Simulation summary

Within r2SCAN meta-GGA, beta-manganese dioxide is found to have a volume of 9 Å^3/atom. When it is measured, the volume is 9.25 Å³/atom (diffraction).
tetragonal ordered MgSn0.5Si0.5P2 (I-4) was studied in HSE06 hybrid DFT, where its theoretical E_g equals 2.3 eV.